Calculated properties

As measured, Li3Sb (Fm-3m) has a smallest direct gap of 3.1 eV (film, optical). According to r²SCAN, cubic lithium antimonide has a calculated min. direct gap of 3.00 eV. According to r²SCAN, TiNb₂N₃ (space group P6̄m2, No. 187) has a wavenumber of the lowest-lying optical phonon at the Brillouin zone centre (negative if imaginary) of 162.1 cm^-1, an ab-plane electron-phonon resistivity at 300 K of 42.62 μΩ-cm, a c-axis ρe-ph at 300 K of 194.9 μΩ-cm, an electron-phonon mass enhancement parameter λ of 0.470 and a conduction-electron mean free path at 300 K of 6.316 nm. According to PBE, EuMoN₂ (space group R3̄m, No. 166) has a crystallographic density Dx of 9.30 g/cm³, a decomposition energy (negative if stable) of 101 meV per atom, an atomisation energy per atom of 5.42 eV per atom and a D(EF) of 0.58 per eV per atom. At the r²SCAN level, CuTaO₃ (space group R3̄c, No. 167) shows a formation energy of -2.24 eV per atom.